- B11 ZrAg [P4/nmm]: MEAM (force field) mean atomic volume 20.0 Å3/atom [experimental value: volume = 19.85 Å³/atom (diffraction)]
- InGaSe2 [P-3m1], sheet, 3 layers: DFT (LDA) cleaving energy 0.15 J/m^2
- As1 Au1 Ga1 P1 [P3m1]: PW91 density of electronic states g(E) within roughly 0.2 eV on either side of the Fermi level 0.555 states/eV per atom, ⟨vF⟩ 5.335 10⁵ m/s
- In1 K1 Sb2 [I4/mmm]: the learned potential PET-MAD, at its own relaxed structure and not DFT's volume after relaxation with a machine-learning potential only 34.35 Å3/atom, ML-potential formation energy at its own relaxed geometry -0.276 eV atom⁻¹, MLIP E_hull (MLIP-relaxed structure) 172 meV per atom
- iron tetrafluoride (FeF4) [P21/c]: r2SCAN+U μ0M 0.00 T, magnetic energy difference ΔE = E_other − EFM (lowest-energy other order) -15 meV per magnetic atom
- Cr3 Lu5 O12 [Pmc21]: r2SCAN+U ρ_calc 9.01 g/cc, decomposition energy (negative if stable) 39 meV per atom
- Ge2 O7 Rb2 Si2 [R-3m]: r2SCAN+rVV10 net spin moment 0.00 Bohr magnetons per atom
- F6 Ni1 Tc1 [P21/c]: r2SCAN+U calculated energy gap 2.62 eV
- hcp Cd [P63/mmc]: DFT (PBE) ⟨vF⟩ 13.38 10⁵ m/s
- Cr2VS4 [C2/m]: r2SCAN+rVV10 net spin moment 0.00 Bohr magnetons per atom
- ScMgRuRh [F-43m]: DFT (PBE) mean atomic volume 15.9 Å3/atom
- alpha-quartz silica [P3221]: DD-r2SCANH difference between the lowest direct and fundamental band gaps (E_dir − Eg) in DD-r2SCANH 0.31 eV
- Ge1 Ir1 O4 [P-421m]: r2SCANh formation energy -1.36 eV atom⁻¹
- (001) Ba2 Ga1 Ir1 surface [P21/m]: DFT (r2SCAN) surface energy γ 0.21 J/m^2
- scandium oxyfluoride (ScOF) [C2/m]: hybrid DFT (HSE06) calculated minimum direct band gap 6.52 eV, ρ_calc 3.07 g/cc
- barium metatantalate (BaTa2O6) [P4/mmm]: hybrid DFT (HSE06) calculated minimum direct band gap 4.02 eV [experimental value: BaTa2O6 (tetragonal, P4/mbm): band gap = 3.8 eV]
- double perovskite Ba2MgMoO6: DFT (r2SCAN) ρ_calc 6.14 g/cc, cohesive energy (E_coh) 5.74 eV atom⁻¹
- AlGa2 [Fm-3m]: MACE-MPA-0 (machine-learned potential) mean atomic volume 20.3 Å3/atom
- Mg1 O5 Zr2 [Cmcm]: DFT (PBEsol) calculated energy gap 4.31 eV
- As1 Pd1 Yb1 [P63/mmc]: DFT (PBE) ρ_calc 9.42 g/cc, decomposition energy (negative if stable) 26 meV per atom, cohesive energy (E_coh) 3.78 eV atom⁻¹, density of states at the Fermi level 1.66 per eV per atom
- Ag3 Au1 S2 [R32]: DFT (LDA) calculated energy gap 0.92 eV
- Ni4 Sb1 [I4/m]: DFT (r2SCAN) shear modulus μ 59 GPa, E 162 GPa
- silicon containing 10^19.78 gallium atoms per cm³ and grown at 1200 °C: VASP (PBEsol with hybrid band edges) (remark: in holes, at the solubility limit) log10 of the maximum achievable doping in cm⁻³ 20.04
- zinc telluride (ZnTe) [F-43m], +3% uniaxial strain along [111]: DFT (PBEsol) mean atomic volume 28.4 Å3/atom [experimental value: unstrained ZnTe (F-43m): volume = 28.22 Å³/atom (diffraction)]